Computed values

* Ca6Ir7Al16 (Fm-3m): r²SCAN electrons per atom (filled shells, Ir 5d) 8.3, band centre from the Fermi level (filled shells, Ir 5d) -2.98 eV, electrons per atom (filled shells, Al 3p) 2.3, band centre from the Fermi level (filled shells, Al 3p) -3.64 eV
* amorphous Fe56Si16B16P12: r²SCAN (remark: a learned potential made the glass; this method failed its lab check) vibrational thermal conductivity at 300 K 0.77 W/(m K)
* tetragonal CuAlS2 (101) on a tetragonal CuGaS2 (101) substrate, coincidence cell 2: HSE06 (remark: not checked against measurements) valence offset (film less substrate) -0.24 eV, conduction offset (film less substrate) 0.70 eV
* CsHoCoSe3 (Cmcm): r2SCAN+rVV10 largest spin moment within a sphere without 4f moments 2.29 μB
* NaCa2TiCl8 (P2/m): r2SCAN+U+rVV10 shifted to the HSE06 gap refractive index at long wavelengths 1.74, electronic permittivity 3.02, refractive index at 589 nm 1.77, birefringence at long wavelengths 0.041, birefringence at 589 nm 0.046, Abbe number 31
* La2Rh3Au (R-3m): r²SCAN shear modulus 40.5 GPa, Young's modulus 111 GPa, Poisson ratio 0.37, density 11.2 g/cm³, hydrostatic bulk modulus 137 GPa, universal anisotropy index 0.54
* Hf5CuSn3 (P63/mcm), (11-22) slab: GGA-PBEsol work function 4.03 eV
* ErPdSn (Pnma): r²SCAN permittivity at 633 nm (ε1) 0.06, permittivity at 633 nm (ε2) 14
* In3Se2S2 (C2/m): r2SCAN+rVV10 formation energy -0.61 eV per atom
* KSc2F7 (Cmmm), single K ↔ Sc site swap, charge: 0: r²SCAN energy to exchange two nearby atoms 2.74 eV
* tetragonal Pb2ZrTiO6 (100) [perovskite (110)] grown on orthorhombic Bi2S3 (100): r2SCAN+rVV10 work of separation 0.40 J/m², shortest distance across 2.34 Å
* GaSb (P42/mnm): LDA volume 29.2 Å³ per atom
* rock-salt CsBr (Fm-3m): r2SCAN+rVV10 elastic constant (C11) 35.3 GPa, elastic constant (C12) 3.2 GPa, elastic constant (C44) 2.2 GPa
* LuAgSSe (R-3m), +3% biaxial strain in the (11-20) plane, other dimensions held: HSE06 calculated smallest direct gap 2.175 eV
* CsFeScTe3 (P21/m): r2SCAN+rVV10 shifted to the HSE06 gap refractive index at long wavelengths 2.70, electronic permittivity 7.30, refractive index at 589 nm 2.85, birefringence at long wavelengths 0.539, birefringence at 589 nm 0.630, onset of direct absorption at 1 per μm 1.46 eV
* ScAlO3 (P21/m), holes: r2SCAN + spin-orbit coupling Seebeck coefficient at 600 K (doping 1e+18 per cm³) 836 μV/K, Seebeck coefficient at 600 K (doping 1e+19 per cm³) 638 μV/K, Seebeck coefficient at 600 K (doping 1e+20 per cm³) 440 μV/K, Seebeck coefficient at 600 K (doping 1e+21 per cm³) 244 μV/K
* MnZrO3 (R3c): r2SCAN+U gap slope with pressure -14.8 meV/GPa, calculated gap slope with log volume 2.57 eV, calculated least direct gap slope with log volume 2.53 eV, log moment slope with log volume 0.11, hydrostatic bulk modulus 174 GPa
* Ba2SeS (R-3m), (21-34) slab, Ba2SeS termination above Ba2SeS, from the bulk band edges: r2SCAN+rVV10 surface ionization energy 4.62 eV
* Ca3GeO (Imma), +0.75% biaxial strain in the (001) plane: WC (remark: doubtful: the gap is so narrow that the bands may be crossed or inverted) calculated band gap 0.07 eV; vs observed: Ca3GeO (Imma): optical gap 0.8 eV (from a Tauc plot for a direct gap, at room temperature, by diffuse reflectance, on a pressed powder)
* LiBaGaF6 (P312): r²SCAN calculated least direct gap 7.35 eV
* Ga3Al2BAs6 (P3m1), -0.8% biaxial strain in the (0001) plane: HSE06 lowest optical phonon at the zone centre (negative if imaginary) 43.29 cm⁻¹
* KYZrO4 (Pmmn): r²SCAN calculated band gap 4.83 eV
* La3CuSnSe7 (P63), substitutional Al impurity at the Sn site, in the growth that favours it most: r2SCAN+rVV10 with HSE06 band edges (remark: further charges may be stable) formation energy with Fermi level in mid gap -0.50 eV
* C17H16N4 (Pc): r2SCAN+rVV10 electron density of states mass 4.4 m_e, effective density of conduction states at 300 K 2.3e+20 per cm³, distance to the next conduction band 0.10 eV, hole mass 9.8 m_e, hole density of states mass 6.4 m_e, effective density of valence states at 300 K 4.1e+20 per cm³